Calculated properties

## Pt$_2$ScO$_6$ (space group P$\bar{3}$1m)
r²SCAN results
field gradient Vzz (Sc): -0.39 ×10²¹ V/m²
field gradient's asymmetry (Sc): 0.00
quadrupole coupling size (Sc): 2.08 MHz
highest NQR line (Sc): 0.447 MHz
field gradient Vzz (O): -12.1 ×10²¹ V/m²
field gradient's asymmetry (O): 0.37

## YRu2Ge2B (space group P4/mmm)
r²SCAN results
field gradient Vzz (Ge): 3.17 ×10²¹ V/m²
field gradient's asymmetry (Ge): 0.00
quadrupole coupling size (Ge): 15.0 MHz
highest NQR line (Ge): 2.51 MHz
field gradient Vzz (B): 1.48 ×10²¹ V/m²
field gradient's asymmetry (B): 0.00

## Ta2NiAl (space group P4mm)
r²SCAN results
field gradient Vzz (Ni): -0.92 ×10²¹ V/m²
field gradient's asymmetry (Ni): 0.00
quadrupole coupling size (Ni): 3.60 MHz
highest NQR line (Ni): 1.80 MHz
field gradient Vzz (Al): -0.81 ×10²¹ V/m²
field gradient's asymmetry (Al): 0.00

## Y$_3$Fe (space group Cmcm)
r²SCAN results
field gradient Vzz (Fe): 1.49 ×10²¹ V/m²
field gradient's asymmetry (Fe): 0.05

## Hf$_2$Ni$_9$Zn (space group P4/mmm)
r²SCAN results
field gradient Vzz (Hf): 0.56 ×10²¹ V/m²
field gradient's asymmetry (Hf): 0.00
quadrupole coupling size (Hf): 45.8 MHz
highest NQR line (Hf): 9.82 MHz
field gradient Vzz (Zn): -0.14 ×10²¹ V/m²
field gradient's asymmetry (Zn): 0.00

## KCoRhCl$_6$ (space group C2)
r²SCAN+U+rVV10 results
field gradient Vzz (K): -1.62 ×10²¹ V/m²
field gradient's asymmetry (K): 0.01
quadrupole coupling size (K): 2.36 MHz
highest NQR line (K): 1.18 MHz
field gradient Vzz (Co): 8.44 ×10²¹ V/m²
field gradient's asymmetry (Co): 0.04

## Pt3Cu4Zn (space group Immm)
r²SCAN results
field gradient Vzz (Zn): -2.15 ×10²¹ V/m²
field gradient's asymmetry (Zn): 0.12
quadrupole coupling size (Zn): 6.33 MHz
highest NQR line (Zn): 1.89 MHz

## Zr$_2$NiPt$_9$ (space group P4/mmm)
r²SCAN results
field gradient Vzz (Zr): -0.69 ×10²¹ V/m²
field gradient's asymmetry (Zr): 0.11
quadrupole coupling size (Zr): 2.96 MHz
highest NQR line (Zr): 0.885 MHz

## ordered Sr$_{0.5}$Ca$_{0.5}$La$_7$ (space group P4/mmm)
r²SCAN results
field gradient Vzz (Sr): -0.34 ×10²¹ V/m²
field gradient's asymmetry (Sr): 0.00
quadrupole coupling size (Sr): 2.49 MHz
highest NQR line (Sr): 0.414 MHz
field gradient Vzz (Ca): -0.02 ×10²¹ V/m²

## BaAg$_3$In$_2$ (space group P6/mmm)
r²SCAN results
field gradient Vzz (Ba): 1.87 ×10²¹ V/m²
field gradient's asymmetry (Ba): 0.00
quadrupole coupling size (Ba): 10.7 MHz
highest NQR line (Ba): 5.35 MHz
field gradient Vzz (Ag): 5.06 ×10²¹ V/m²
field gradient's asymmetry (Ag): 0.34

## TiNbCo2 (space group P4/mmm)
r²SCAN results
field gradient Vzz (Ti): -1.04 ×10²¹ V/m²
field gradient's asymmetry (Ti): 0.00
quadrupole coupling size (Ti): 6.23 MHz
highest NQR line (Ti): 1.33 MHz
field gradient Vzz (Nb): 1.29 ×10²¹ V/m²
field gradient's asymmetry (Nb): 0.00

## Rh2AsO6 (space group Pnnm)
r²SCAN results
field gradient Vzz (Rh): -0.72 ×10²¹ V/m²
field gradient's asymmetry (Rh): 0.07
field gradient Vzz (As): -4.10 ×10²¹ V/m²
field gradient's asymmetry (As): 0.97
quadrupole coupling size (As): 30.9 MHz
highest NQR line (As): 17.7 MHz

## Sr6Al7O16 (space group I-43d)
r²SCAN results
field gradient Vzz (Sr): -11.0 ×10²¹ V/m²
field gradient's asymmetry (Sr): 0.80
quadrupole coupling size (Sr): 81.2 MHz
highest NQR line (Sr): 12.8 MHz

## Sc$_2$Zr$_4$C$_3$S$_3$ (space group C2/c)
r²SCAN results
field gradient Vzz (Sc): -0.25 ×10²¹ V/m²
field gradient's asymmetry (Sc): 0.11
quadrupole coupling size (Sc): 1.33 MHz
highest NQR line (Sc): 0.285 MHz

## Ba$_5$Bi$_3$O (space group I4/mcm)
r²SCAN+rVV10 results
field gradient Vzz (O): -0.37 ×10²¹ V/m²
field gradient's asymmetry (O): 0.06
quadrupole coupling size (O): 0.229 MHz
highest NQR line (O): 0.069 MHz

## YMg$_4$Pd$_5$ (space group P4/mmm)
r²SCAN results
field gradient Vzz (Y): -7.19 ×10²¹ V/m²
field gradient's asymmetry (Y): 0.00

## Ba4YBi3O12 (space group Im-3m)
r²SCAN results
field gradient Vzz (Ba): -0.87 ×10²¹ V/m²
field gradient's asymmetry (Ba): 0.00
quadrupole coupling size (Ba): 4.95 MHz
highest NQR line (Ba): 2.47 MHz
field gradient Vzz (Y): 0.00 ×10²¹ V/m²
field gradient Vzz (Bi): -22.5 ×10²¹ V/m²

## HfMn$_4$In (space group F$\bar{4}$3m)
r²SCAN results
field gradient Vzz (Hf): -6.30 ×10²¹ V/m²
field gradient's asymmetry (Hf): 0.00
quadrupole coupling size (Hf): 513 MHz
highest NQR line (Hf): 110 MHz
field gradient Vzz (Mn): -4.57 ×10²¹ V/m²
field gradient's asymmetry (Mn): 0.61

## BaHgGa$_2$Br$_8$ (space group R$\bar{3}$)
r²SCAN+rVV10 results
field gradient Vzz (Ba): 0.31 ×10²¹ V/m²
field gradient's asymmetry (Ba): 0.00
quadrupole coupling size (Ba): 1.75 MHz
highest NQR line (Ba): 0.875 MHz
field gradient Vzz (Ga): -5.26 ×10²¹ V/m²
field gradient's asymmetry (Ga): 0.00

## Y$_6$AgS$_4$ (space group Cmcm)
r²SCAN results
field gradient Vzz (Ag): -7.71 ×10²¹ V/m²
field gradient's asymmetry (Ag): 0.42

## Sr$_6$ZrO$_8$ (space group Fm$\bar{3}$m)
r²SCAN results
field gradient Vzz (Sr): 7.60 ×10²¹ V/m²
field gradient's asymmetry (Sr): 0.65
quadrupole coupling size (Sr): 56.0 MHz
highest NQR line (Sr): 9.01 MHz
field gradient Vzz (Zr): 0.00 ×10²¹ V/m²

## w-BN (space group P6$_3$mc)
r²SCAN results
field gradient Vzz (B): 0.078 ×10²¹ V/m²
field gradient's asymmetry (B): 0.00
quadrupole coupling size (B): 0.077 MHz
highest NQR line (B): 0.038 MHz
field gradient Vzz (N): 0.45 ×10²¹ V/m²
field gradient's asymmetry (N): 0.00
lab value: BN (P63/mmc): quadrupole coupling = 2.922 MHz (for B, for ¹¹B, at room temperature, by nuclear quadrupole resonance, on a flake about 30 nm thick)

## C13H9IN2O6 (space group P-1)
r²SCAN+rVV10 results
field gradient Vzz (I): 121 ×10²¹ V/m²
field gradient's asymmetry (I): 0.11
quadrupole coupling size (I): 2010 MHz
highest NQR line (I): 602 MHz

## KAg$_2$SbBr$_8$ (space group P$\bar{1}$)
r²SCAN+rVV10 results
field gradient Vzz (K): 1.68 ×10²¹ V/m²
field gradient's asymmetry (K): 0.81
quadrupole coupling size (K): 2.45 MHz
highest NQR line (K): 1.35 MHz
field gradient Vzz (Ag): -5.90 ×10²¹ V/m²
field gradient's asymmetry (Ag): 0.38